First-principles data

At the r2SCAN+U+rVV10 level, MnIn2I8 (C2/m) shows an energy above the hull (EAH) of 32 meV/atom, a theoretical density of 4.79 g/cm^3 and a spin-orbit-corrected formation energy per atom of -0.634 eV atom⁻¹. At the DFT (r2SCAN) level, BaHo2CuO5 (Pnma) shows a cell volume per atom of 13.5 Å³/atom. Experimentally, it has a volume of 13.67 Å³/atom (diffraction). At the DFT (r2SCAN) level, minrecordite CaZnC2O6 shows a V_zz at the Ca nucleus of -1.97 ×10²¹ V/m², an EFG asymmetry (Ca) of 0.00, a size of the Ca NMR quadrupolar coupling C_Q of 1.95 MHz, a highest NQR transition frequency for Ca of 0.417 MHz, a V_zz at the Zn nucleus of -0.53 ×10²¹ V/m² and an EFG asymmetry (Zn) of 0.00. According to r2SCAN+U+rVV10, CoCs3I5 (No. 62) has a V_zz at the Co nucleus of 1.62 ×10²¹ V/m², an EFG asymmetry (Co) of 0.17, a size of the Co NMR quadrupolar coupling C_Q of 16.4 MHz and a highest NQR transition frequency for Co of 3.51 MHz. According to DFT (PBEsol), FeInCu2Se4 (No. 121) has a magnetic moment of 0.49 μB per atom. According to DFT (r2SCAN), AgGa6Al2 (P-6m2) has a plasma frequency of 9.70 eV, an RMS Fermi velocity of 13.2 ×10⁵ m/s, an interconnect figure of merit ρλ of 7.48 ×10⁻¹⁶ Ω m², a lowest free-carrier plasma energy of 9.67 eV, a plasma frequency along the direction where it is highest of 9.76 eV and a ρλ product along the best axis of 7.35 ×10⁻¹⁶ Ω m². At the r2SCAN+rVV10 and r2SCAN level, SiP (R-3m) shows an electron Fröhlich parameter α_e of 0.076, a stabilisation energy of the electron polaron of 4.7 meV, an electron polaron effective mass of 0.39 mₑ, a Fröhlich coupling constant α for holes of 0.091, a polaronic binding energy of a hole of 5.7 meV and a hole-polaron mass m_pol of 0.44 mₑ. At the PET-MAD-S 1.6 (machine-learned potential) level, GaBF4 (No. 121) (remark: without LO-TO splitting) shows a maximum zone-center phonon frequency (no LO-TO splitting) of 1006 1/cm. According to HISS+SOC, ZnBe3SeTe3 (No. 6) has a lowest optical-branch frequency at the BZ center (negative for an imaginary mode) of 60.86 1/cm. According to r2SCAN+U, NpNaCl5 (No. 15) has a number of 6d electrons per neptunium atom in filled states of 2.1, a number of 5f electrons per neptunium atom in filled states of 3.8, a VBM-referenced center of mass of the occupied Np 5f partial DOS of -0.97 eV, a number of 3p electrons per chlorine atom in filled states of 5.4 and a VBM-referenced center of mass of the occupied Cl 3p partial DOS of -1.68 eV. At the DFT (r2SCAN) level, CoLiSe2 (No. 164) shows an energy above the hull (EAH) of 17 meV/atom, a cohesive energy of 3.57 eV atom⁻¹ and a theoretical density of 5.60 g/cm^3. According to DFT (r2SCAN), Zr12In3Ga (P4/mmm) has an E_form of -0.31 eV atom⁻¹. At the DFT (r2SCAN) level, PtSbAs (No. 14) shows a colour parameter L* of 78, an a* of 0.00, a CIE b* of -2 and a C* value in CIELAB color space of 2. At the r2SCAN+rVV10 level, CH5BN2S (No. 62) shows an energy above the hull (EAH) of 264 meV/atom, a cohesive energy of 4.10 eV atom⁻¹ and a theoretical density of 1.40 g/cm^3. At the DFT (r2SCAN) level, Zn4FeSc2Ge2 (No. 139) (without spin polarization) shows a calculated energy gap of 0.00 eV. According to DFT (r2SCAN), RhRbTeO6 (No. 149) has an E(VB) − E(VB−1) in the spin channel of the valence-band maximum of 0.33 eV. According to DFT (r2SCAN), UAs (R-3m) has a magnetization of 0.64 T and a spin polarization at E_F of 60 %. According to DFT (r2SCAN), Al7Zn2Ca3 (No. 166) has an imaginary dielectric function ε_2 (interband only) at 0.5 eV of 56, an imaginary dielectric function ε_2 (interband only) at 0.75 eV of 60, an imaginary dielectric function ε_2 (interband only) at 1 eV of 44, an imaginary dielectric function ε_2 (interband only) at 1.25 eV of 41, an imaginary dielectric function ε_2 (interband only) at 1.5 eV of 35 and an imaginary dielectric function ε_2 (interband only) at 2 eV of 25. According to DFT (r2SCAN), AlInCu2Se4 (No. 82) has a one-dimensional rms displacement of Cu atoms at 298 K of 0.135 Å, a one-dimensional rms displacement of In atoms at 298 K of 0.108 Å, a one-dimensional rms displacement of Al atoms at 298 K of 0.100 Å and a one-dimensional rms displacement of Se atoms at 298 K of 0.100 Å. According to r2SCAN with HSE06 band edges, the WB/c-BN(110) contact (remark: this method failed its lab check) has a Schottky barrier Φ_n of 3.09 eV and a Schottky barrier Φ_p of 2.70 eV. According to DFT (r2SCAN), PbLi2SiS4 (No. 121) has an average Li Bader charge of 0.89 e, an average Pb Bader charge of 1.16 e, an average Si Bader charge of 2.71 e and an average S Bader charge of -1.41 e. According to r2SCAN+rVV10, C10H11Br2CuNO5S (No. 2) has an average QTAIM atomic volume of Br of 35.2 Å^3. At the DFT (r2SCAN) level, a neutral vacant Y site (Va_Y) in Ag2Y (No. 139) (yttrium-rich environment) shows an energy of formation of 2.69 eV. According to DFT (PBEsol), Sn3Si5GeC3 (No. 8) (-1.5% biaxial strain parallel to (001)) has a lowest optical-branch frequency at the BZ center (negative for an imaginary mode) of 93.93 1/cm.